DFT results

At the PET-OMat-S (machine-learned potential) level, orthorhombic V3Cu in Cmmm (P = 5 GPa) (remark: without LO-TO splitting) shows a highest optical phonon frequency at Γ of 284 cm⁻¹.

At the hybrid DFT (HSE06) level, cubic ScZrGa4 in F-43m (remark: without LO-TO splitting) shows a highest optical phonon frequency at Γ of 302 cm⁻¹.

According to DFT (r2SCAN), rhombohedral InScAl3N5 in R3m (uniaxial strain ε = +2.4% along [0001]) (remark: without LO-TO splitting) has a highest optical phonon frequency at Γ of 803 cm⁻¹.

According to r²SCAN+rVV10, CaSnSiS4 in P21/m (remark: has imaginary modes; without LO-TO splitting) has a highest optical phonon frequency at Γ of 569 cm⁻¹.

At the Stillinger-Weber (force field) level, Zn5STe4 in Imm2 (remark: without LO-TO splitting) shows a highest optical phonon frequency at Γ of 411 cm⁻¹.

At the PET-OMat-S (machine-learned potential) level, CsCl-type RhIn (remark: without LO-TO splitting) shows a highest optical phonon frequency at Γ of 164 cm⁻¹.

At the DFT (PBEsol) level, rhombohedral PtPd2Te6 in R-3 (remark: without LO-TO splitting) shows a highest optical phonon frequency at Γ of 184 cm⁻¹.

At the DFT (PBEsol) level, tetragonal Ni4Cu3 in I4/mmm (remark: without LO-TO splitting) shows a highest optical phonon frequency at Γ of 271 cm⁻¹.

According to MACE-MPA-0 (machine-learned potential), hexagonal TaNi7 in P-6m2 (remark: without LO-TO splitting) has a highest optical phonon frequency at Γ of 262 cm⁻¹.

At the MACE-MPA-0 (machine-learned potential) level, orthorhombic InBPAs in Pmn21 (remark: without LO-TO splitting) shows a highest optical phonon frequency at Γ of 461 cm⁻¹.

At the DFT (r2SCAN) level, protoenstatite (MgSiO3) (remark: without LO-TO splitting) shows a highest optical phonon frequency at Γ of 1158 cm⁻¹. Measurements on MgSiO3 (R-3) find a highest zone-centre phonon of 802 cm⁻¹ (powder, 293 K, Raman spectroscopy).

At the DFT (r2SCAN) level, monoclinic In5GaP2Bi4 in C2 (remark: without LO-TO splitting) shows a highest optical phonon frequency at Γ of 296 cm⁻¹.

At the MACE-MPA-0 (machine-learned potential) level, trigonal Sn5Ge10C in P3m1 (remark: without LO-TO splitting) shows a highest optical phonon frequency at Γ of 478 cm⁻¹.

At the r²SCAN+U level, KMoO(PO4)Cl in P4/nmm (remark: has imaginary modes; without LO-TO splitting) shows a highest optical phonon frequency at Γ of 1147 cm⁻¹.

According to DFT (r2SCAN), hexagonal MnPtGa in P63/mmc (remark: without LO-TO splitting) has a highest optical phonon frequency at Γ of 247 cm⁻¹.

According to hybrid DFT (HSE06), CaZnGa2Al in I-4m2 (-1.5% biaxial strain in the (001) plane) (remark: without LO-TO splitting) has a highest optical phonon frequency at Γ of 280 cm⁻¹.

According to r²SCAN+rVV10, tetragonal GeS in P4/nmm (remark: has imaginary modes; without LO-TO splitting) has a highest optical phonon frequency at Γ of 260 cm⁻¹.

According to r²SCAN+U, MnPO4 in Pnma (remark: without LO-TO splitting) has a highest optical phonon frequency at Γ of 1181 cm⁻¹.

According to DFT (PBEsol), MgAl2O4 spinel (under biaxial strain of -1% in the (110) plane) (remark: without LO-TO splitting) has a highest optical phonon frequency at Γ of 758 cm⁻¹. Measurements on unstrained MgAl2O4 (cubic spinel, Fd-3m) find a highest zone-centre phonon of 768 cm⁻¹ (single crystal, confocal Raman).

According to DFT (PBEsol), cubic TiOs2Sn in Fm-3m (remark: without LO-TO splitting) has a highest optical phonon frequency at Γ of 221 cm⁻¹.

At the DFT (PBEsol) level, monoclinic Ti2TaMo3 in P2/m (remark: without LO-TO splitting) shows a highest optical phonon frequency at Γ of 258 cm⁻¹.

At the DFT (r2SCAN) level, orthorhombic ScTi2N2 in Immm (remark: without LO-TO splitting) shows a highest optical phonon frequency at Γ of 565 cm⁻¹.

According to DFT (r2SCAN), orthorhombic Cu2C2N3H2Cl2 in Imma (remark: has imaginary modes; without LO-TO splitting) has a highest optical phonon frequency at Γ of 3286 cm⁻¹.

According to DFT (PBEsol), tetragonal MgVPd2 in P4/mmm (remark: without LO-TO splitting) has a highest optical phonon frequency at Γ of 286 cm⁻¹.

According to DFT (LDA), orthorhombic ordered Sn0.5Ge2.5C in Cmm2 (P = 8 GPa) (remark: without LO-TO splitting) has a highest optical phonon frequency at Γ of 673 cm⁻¹.

At the DFT (r2SCAN) level, cubic Ni3CuO in Pm-3m (remark: without LO-TO splitting) shows a highest optical phonon frequency at Γ of 611 cm⁻¹.

According to PET-OMat-S (machine-learned potential), orthorhombic CoTaMo4 in Cmmm (remark: without LO-TO splitting) has a highest optical phonon frequency at Γ of 239 cm⁻¹.

According to MACE-MPA-0 (machine-learned potential), tetragonal Co2Pt8ZnCd in I4/mmm (remark: without LO-TO splitting) has a highest optical phonon frequency at Γ of 207 cm⁻¹.

According to DFT (PBEsol), hexagonal Y3NiIn2Ga3 in P-62m (remark: without LO-TO splitting) has a highest optical phonon frequency at Γ of 190 cm⁻¹.

At the hybrid DFT (HSE06) level, Cs3Au2Br in Immm (remark: without LO-TO splitting) shows a highest optical phonon frequency at Γ of 68 cm⁻¹.

At the r²SCAN+D3(BJ)-ATM level, orthorhombic ZnZrO3 in Pnma (remark: without LO-TO splitting) shows a highest optical phonon frequency at Γ of 732 cm⁻¹.

At the r²SCAN+D3(BJ) level, monoclinic Cl in P21/c (P = 1.5 GPa) (remark: without LO-TO splitting) shows a highest optical phonon frequency at Γ of 478 cm⁻¹. Experiment gives Cl (Cmce) at ambient pressure a highest zone-centre phonon of 539 cm⁻¹ (Raman spectroscopy).